DFT results

Hg2Ti4N3 (space group P-3m1)
functional: DFT (r2SCAN)
bulk elastic modulus: 164 GPa

TiVO4 (space group Pmn21)
functional: DFT (r2SCAN)
bulk elastic modulus: 221 GPa

C14 MgIr2
functional: DFT (PBE)
bulk elastic modulus: 199 GPa

fcc Ir
functional: DFT (PBEsol)
bulk elastic modulus: 387 GPa
expt.: bulk modulus 355 GPa (fcc, 300 K)

LuBi2O4I (space group P4/mmm)
functional: DFT (PBEsol)
bulk elastic modulus: 76 GPa

Ba2FeTaO6 (space group P4/mmm)
functional: PET-OMat-S (machine-learned potential)
remark: not the ground state
bulk elastic modulus: 142 GPa

Ta3Ge (space group I-4)
functional: DFT (r2SCAN)
bulk elastic modulus: 211 GPa

NbAs (space group P63/mmc)
functional: DFT (PBEsol)
bulk elastic modulus: 163 GPa
expt.: NbAs (tetragonal, I41md): bulk modulus 179.6 GPa (powder, 300 K, high-pressure XRD)

TiWAlC (space group P-6m2)
functional: PET-OMAD-S (machine-learned potential)
bulk elastic modulus: 169 GPa

KMnCl4 (space group P-1)
functional: r2SCAN+U+rVV10
bulk elastic modulus: 20 GPa

ordered Na1.75Li0.25S (space group P-43m)
functional: DFT (PBEsol)
bulk elastic modulus: 31 GPa

B2 ScAg (space group Pm-3m)
functional: PET-OMAD-S (machine-learned potential)
bulk elastic modulus: 85 GPa

Li2InGaTe4 (space group I-4)
functional: DFT-LDA
bulk elastic modulus: 31 GPa

LuHgSn (space group F-43m)
functional: DFT (PBEsol)
bulk elastic modulus: 64 GPa

Sr2CeO4 (space group Pbam)
functional: DFT (r2SCAN)
bulk elastic modulus: 103 GPa

SbO2F (space group C2/m)
functional: r2SCAN+rVV10
bulk elastic modulus: 54 GPa

LiZnP (space group F-43m)
functional: PET-OMAD-S (machine-learned potential)
bulk elastic modulus: 68 GPa

Rb2PtSi2 (space group P-3m1)
functional: DFT (PBEsol)
bulk elastic modulus: 23 GPa

CeRhPt2 (space group P3121)
functional: DFT (r2SCAN)
bulk elastic modulus: 188 GPa

ordered CaSe0.25S0.75 (space group Pm-3m)
functional: PET-OMAD-S (machine-learned potential)
bulk elastic modulus: 58 GPa

NaTl4O2I (space group C2/c)
functional: r2SCAN+rVV10
bulk elastic modulus: 20 GPa

CaSi5P5F2 (space group R3m)
functional: r2SCAN+rVV10
bulk elastic modulus: 44 GPa

MoPt (space group Pmma)
functional: PET-OMAD-S (machine-learned potential)
bulk elastic modulus: 288 GPa

TaNbRu2 (space group P4/mmm)
functional: PET-OMat-S (machine-learned potential)
bulk elastic modulus: 225 GPa

B2 ScCu
functional: DFT-LDA
bulk elastic modulus: 109 GPa

ScB2 (space group P6/mmm), on the lattice of YB2
functional: DFT (PBEsol)
bulk elastic modulus: 92 GPa
expt.: ScB2 (P6/mmm): bulk modulus 196 GPa (powder, high-pressure X-ray diffraction)

SrGa2 (space group P6/mmm)
functional: PET-OMAD-S (machine-learned potential)
bulk elastic modulus: 40 GPa

In2AlP2Sb (space group I-4m2)
functional: PET-MAD-S 1.6 (machine-learned potential)
bulk elastic modulus: 61 GPa

ordered RbBr0.25Cl0.75 (space group Pm-3m)
functional: DFT (PBEsol)
bulk elastic modulus: 16 GPa

KPb2 (space group P63/mmc)
functional: DFT (r2SCAN)
bulk elastic modulus: 26 GPa

PuCo6Ni6B6 (space group R-3m)
functional: DFT (r2SCAN)
bulk elastic modulus: 219 GPa

TiHfCP (space group P4/mmm)
functional: DFT (PBEsol)
bulk elastic modulus: 180 GPa